Simulation summary

Tl2NiI4Br2 (space group No. 12) was studied in r2SCAN+U+rVV10, where its convex hull distance ΔE_hull equals 79 meV per atom, its electronic density of states at the Fermi level N(E_F) equals 0.03 per eV per atom, its bare electronic specific heat coefficient γ equals 0.54 mJ/(mol K²), its density ρ equals 6.27 g/cm³ and its formation energy with SOC equals -0.433 eV/atom. Within r2SCAN meta-GGA, V5Cr4Co (space group P4/mmm) is found to have a convex hull distance ΔE_hull of 47 meV per atom, an atomization energy per atom of 4.22 eV/atom, an electronic density of states at the Fermi level N(E_F) of 0.81 per eV per atom, a bare electronic specific heat coefficient γ of 19.2 mJ/(mol K²) and a density ρ of 6.94 g/cm³. Within r2SCAN meta-GGA, half-Heusler GdNiSb is found to have a constant-volume heat capacity (Cv, 50 K) of 26.7 J/(mol K), a constant-volume heat capacity (Cv, 100 K) of 55.2 J/(mol K), a constant-volume heat capacity (Cv, 200 K) of 69.0 J/(mol K), a constant-volume heat capacity (Cv, 298 K) of 72.3 J/(mol K), a constant-volume heat capacity (Cv, 600 K) of 74.1 J/(mol K) and a constant-volume heat capacity (Cv, 1000 K) of 74.7 J/(mol K). La3Ni2N6 (space group No. 139) was studied in PBEsol+DMFT, where its electronic heat capacity coefficient equals 9.66 mJ/(mol K²). SrPd2GaP (space group No. 107) was studied in PBEsol+DMFT, where its electronic heat capacity coefficient equals 4.995 mJ/(mol K²). Ti3Ni4Al (space group No. 123) was studied in r2SCAN meta-GGA, where its convex hull distance ΔE_hull equals 70 meV per atom, its atomization energy per atom equals 4.98 eV/atom, its electronic density of states at the Fermi level N(E_F) equals 1.01 per eV per atom, its bare electronic specific heat coefficient γ equals 18.96 mJ/(mol K²) and its density ρ equals 6.48 g/cm³. SrLaAg4 (space group No. 71) was studied in r2SCAN meta-GGA, where its convex hull distance ΔE_hull equals 22 meV per atom, its atomization energy per atom equals 3.14 eV/atom, its electronic density of states at the Fermi level N(E_F) equals 0.77 per eV per atom, its bare electronic specific heat coefficient γ equals 10.86 mJ/(mol K²) and its density ρ equals 7.09 g/cm³. Within PBEsol+DMFT, Y3NiIn5 (space group No. 189) is found to have an electronic heat capacity coefficient of 7.938 mJ/(mol K²). Within r2SCAN+DMFT at 600 K with a fixed double counting, V11Mn8Al5 (space group No. 12) (double counting: fixed, bands: r2scan, kelvin: 600) is found to have a magnetic-ion character at the poorer band edge in DMFT, set to 0 if gapless or if a wide band determines the gap of 0.00 % and an electronic heat capacity coefficient by DMFT of 86 mJ/(mol K²). TaCo5Zn4 (space group No. 123) was studied in PBEsol+DMFT, where its electronic heat capacity coefficient equals 32.64 mJ/(mol K²). Within r2SCAN+U, TaVO4 (space group P2/c) is found to have a 50 K vibrational entropy of 4.8 J/(mol K), a 100 K vibrational entropy of 21.0 J/(mol K), a 200 K vibrational entropy of 63.0 J/(mol K), a 298 K vibrational entropy of 102.6 J/(mol K), a 600 K vibrational entropy of 190.8 J/(mol K) and a 1000 K vibrational entropy of 263.4 J/(mol K). brannerite-type MgV2O6 was studied in r2SCAN meta-GGA, where its 50 K vibrational entropy equals 7.2 J/(mol K), its 100 K vibrational entropy equals 33.3 J/(mol K), its 200 K vibrational entropy equals 98.1 J/(mol K), its 298 K vibrational entropy equals 154.8 J/(mol K), its 600 K vibrational entropy equals 283.5 J/(mol K) and its 1000 K vibrational entropy equals 390.6 J/(mol K). In the lab, it shows a standard entropy of 160.67 J/(mol K) (298 K). (Al2O3)0.372(SiO2)0.54(P2O5)0.088 glass was studied in r2SCAN+rVV10 (remark: a learned potential made the glass), where its vibrational entropy at 300 K equals 1.68 k_B per atom and its zero-point energy (ZPE) equals 99.1 meV per atom. NiCuAl2 (space group Fm-3m) was studied in PBEsol+DMFT, where its electronic heat capacity coefficient equals 2.072 mJ/(mol K²). Within r2SCAN+rVV10, CaCuBi (space group P63/mmc) is found to have a convex hull distance ΔE_hull of 53 meV per atom, an atomization energy per atom of 3.54 eV/atom, an electronic density of states at the Fermi level N(E_F) of 0.03 per eV per atom, a bare electronic specific heat coefficient γ of 0.21 mJ/(mol K²), a density ρ of 7.10 g/cm³ and a formation energy with SOC of -0.545 eV/atom. AlB2-type HfB2 was studied in r2SCAN meta-GGA, where its 300 K volume equals 9.98 Å3/atom, its density at 300 K equals 11.10 g/cm³, its bulk modulus K_0 in the static approximation equals 255 GPa, its inverse compressibility at 0 K equals 249 GPa, its inverse compressibility at 300 K equals 247 GPa and its isobaric heat capacity at 300 K equals 48.9 J/(mol K). In experiments on it, the volume is 9.90 Å³/atom (diffraction), the density is 10.96 g/cm³ (hexagonal), the bulk modulus is 210 GPa (298 K, derived from measured Young's and shear moduli; common value for TiB2, ZrB2 and HfB2) and the heat capacity is 11.89 cal/(mol K) (293 K). Within PBEsol+DMFT, Y3Fe2Zn (space group No. 123) is found to have an electronic heat capacity coefficient of 59.040 mJ/(mol K²). La3Ni2Ga (space group No. 14) was studied in r2SCAN meta-GGA, where its convex hull distance ΔE_hull equals 45 meV per atom, its atomization energy per atom equals 4.36 eV/atom, its electronic density of states at the Fermi level N(E_F) equals 0.95 per eV per atom, its bare electronic specific heat coefficient γ equals 13.38 mJ/(mol K²) and its density ρ equals 6.70 g/cm³. SrPdPtGe2 (space group P4/nmm) was studied in r2SCAN meta-GGA, where its convex hull distance ΔE_hull equals 0.0 meV per atom, its atomization energy per atom equals 4.68 eV/atom, its electronic density of states at the Fermi level N(E_F) equals 0.44 per eV per atom, its bare electronic specific heat coefficient γ equals 5.20 mJ/(mol K²), its density ρ equals 9.01 g/cm³ and its formation energy with SOC equals -0.800 eV/atom. LaRu2C2 (space group No. 70) was studied in r2SCAN meta-GGA, where its convex hull distance ΔE_hull equals 40 meV per atom, its atomization energy per atom equals 6.55 eV/atom, its electronic density of states at the Fermi level N(E_F) equals 0.51 per eV per atom, its bare electronic specific heat coefficient γ equals 6.00 mJ/(mol K²) and its density ρ equals 8.59 g/cm³. Within r2SCAN+rVV10, WMoSe4 (space group P-6m2) is found to have a 50 K vibrational entropy of 14.4 J/(mol K), a 100 K vibrational entropy of 51.6 J/(mol K), a 200 K vibrational entropy of 124.8 J/(mol K), a 298 K vibrational entropy of 177.6 J/(mol K), a 600 K vibrational entropy of 277.2 J/(mol K) and a 1000 K vibrational entropy of 352.8 J/(mol K). WNiIrRh (space group No. 119) was studied in PBEsol+DMFT, where its electronic heat capacity coefficient equals 9.812 mJ/(mol K²). Mn2S3 (space group R-3c) (at 6 GPa) was studied in PBEsol+DMFT, where its electronic heat capacity coefficient equals 50.35 mJ/(mol K²). Ti2Rh6B (space group No. 225) was studied in r2SCAN meta-GGA, where its convex hull distance ΔE_hull equals 0.0 meV per atom, its atomization energy per atom equals 6.09 eV/atom, its electronic density of states at the Fermi level N(E_F) equals 0.56 per eV per atom, its bare electronic specific heat coefficient γ equals 11.79 mJ/(mol K²) and its density ρ equals 10 g/cm³.